hexagonal TcBr3 (technetium(III) bromide) (P6_3/mcm) / r2SCAN+rVV10 / largest atomic moment 1.46 μB / magnetisation 0.00 T / lead of parallel spins over the best other order -53 meV per magnetic atom
CsAuSe2 (C2/c) / r2SCAN+rVV10 / magnetic moment 0.00 μB/atom
tetragonal Hf3 S8 Zr1 (P-4m2) / PBE / formation energy -1.31 eV/atom
tetragonal Cl1 Cs2 F5 Pt1 (I4mm) / PET-MAD-S 1.6 (machine-learned potential) / volume 22.0 Å³/atom
monoclinic Ag1 Cu1 O2 (C2/m), element: Li / derived from the filling of voids (a learned potential's choice of filling) / capacity on filling it with Li 127 mAh/g
zinc blende gallium(III) antimonide (F-43m), under 4 GPa pressure / PET-OMAD-S (machine-learned potential) / longitudinal speed of sound in a polycrystal 4.120 km/s / transverse speed of sound in a polycrystal 2.082 km/s / elastic Debye temperature 232.8 K [measured: GaSb (F-43m) at ambient pressure: longitudinal speed of sound = 4.3 km/s, transverse speed of sound = 2.52 km/s, Debye temperature = 265 K]
hcp Li (P63/mmc) / PBE / volume 19.8 Å³/atom [measured: volume = 21.34 Å³/atom (78 K, diffraction)]
hexagonal Al1 B3 N4 (P6_3mc) / PBEsol / volume 7.0 Å³/atom
trigonal Ga1 In1 Se2 (P-3m1), 2D sheet, 3L / PBE+D3(BJ) / cleavage energy 0.29 J/m2
monoclinic B6 N4 O4 Sn1 (C2) / r2SCAN / density 3.15 g/cm³ / cohesive energy 6.44 eV/atom
orthorhombic ZrSiO4 (zirconium(IV) silicate) (Cmmm) / PBEsol / static dielectric constant 27.9 [measured: ZrSiO4 (zircon, I41/amd): static permittivity = 12 (293 K)]
trigonal Au1 Sb1 Te1 (P3m1) / r2SCAN+rVV10 / density 9.79 g/cm³ / cohesive energy 3.12 eV/atom / states at Fermi level 0.37 per eV per atom
rhombohedral In1 Lu3 O6 (R3) / HSE06 / magnetic moment 0.00 μB/atom
trigonal Ag4 Cl1 I3 (P3m1), [1-100]–[0001] shear strain: +4.5% / PBE+D3(BJ) / calculated smallest direct gap 1.067 eV
trigonal Al2 Ge2 Te5 (P-3m1) / r2SCAN+rVV10 / density 5.13 g/cm³ / energy above competing phases 56 meV/atom / cohesive energy 3.39 eV/atom
CaMg2N2 (P-3m1) / PBEsol (remark: without LO-TO splitting) / highest zone-center phonon 496 cm-1
orthorhombic Cu1 Na1 Se3 Ti1 (Cmcm) / r2SCAN / largest atomic moment 0.06 μB / magnetisation 0.00 T / size of the spin polarisation at Fermi level 43 %
cubic Os1 Sb1 Ti14 (Pm-3m) / r2SCAN / formation energy -0.22 eV/atom
monoclinic Cl2 Hf2 O3 (C2/m) / HSE06 / volume 23.0 Å³/atom
NaHS (P21/m) / r2SCAN+rVV10 / density 1.87 g/cm³ / energy above competing phases -96 meV/atom / cohesive energy 3.00 eV/atom [measured: NaHS (rhombohedral, R-3m): density = 1.79 g/cm³]
cubic Al1 Ce3 Cl3 (Pm-3m) / r2SCAN / largest atomic moment 1.08 μB / magnetisation 0.06 T / size of the spin polarisation at Fermi level 17 %
hexagonal Cu1 P1 Yb1 (P-62m) / r2SCAN / density 8.86 g/cm³ / cohesive energy 4.05 eV/atom / states at Fermi level 0.11 per eV per atom
trigonal Ac2 C1 N2 O2 (P-3m1) / r2SCAN+rVV10 / density 6.88 g/cm³ / energy above competing phases -37 meV/atom / cohesive energy 6.71 eV/atom
Bi2ScGaO6 (Cm) / vdW-DF3-opt2 / volume 14.0 Å³/atom
tetragonal Al2 Cu2 La1 (I4/mmm) / r2SCAN / formation energy -0.42 eV/atom
H2CdO2 (P-3m1), sheet, 1 layer / r2SCAN+D3(BJ) / cleavage energy 0.59 J/m2
orthorhombic C1 O4 Ta1 (Cmmm) / r2SCAN+rVV10 / density 4.70 g/cm³ / energy above competing phases 84 meV/atom / cohesive energy 6.84 eV/atom
Gd2W3O12 (C2/c) / r2SCAN+U / density 7.44 g/cm³ / energy above competing phases -9 meV/atom [measured: density = 7470 kg/m³]
Ruddlesden-Popper distrontium titanate, -3% equibiaxial strain in (001) / r2SCAN (remark: doubtful) / electron effective mass 0.60 m_e
rhombohedral Na3YCl6 (sodium yttrium chloride) (R-3) / r2SCAN+rVV10 / calculated band gap 5.85 eV
orthorhombic Ag2 S1 Te1 Tl2 (Pmc2_1) / r2SCAN+rVV10 / formation energy -0.24 eV/atom
orthorhombic B4 Nb3 (Immm) / r2SCAN / width of the hyperbolic range of photon energy 0.00 eV / lightness L* 76 / least plasma energy over polarisations 5.47 eV / plasmonic quality −ε1/ε2 at 633 nm 0.00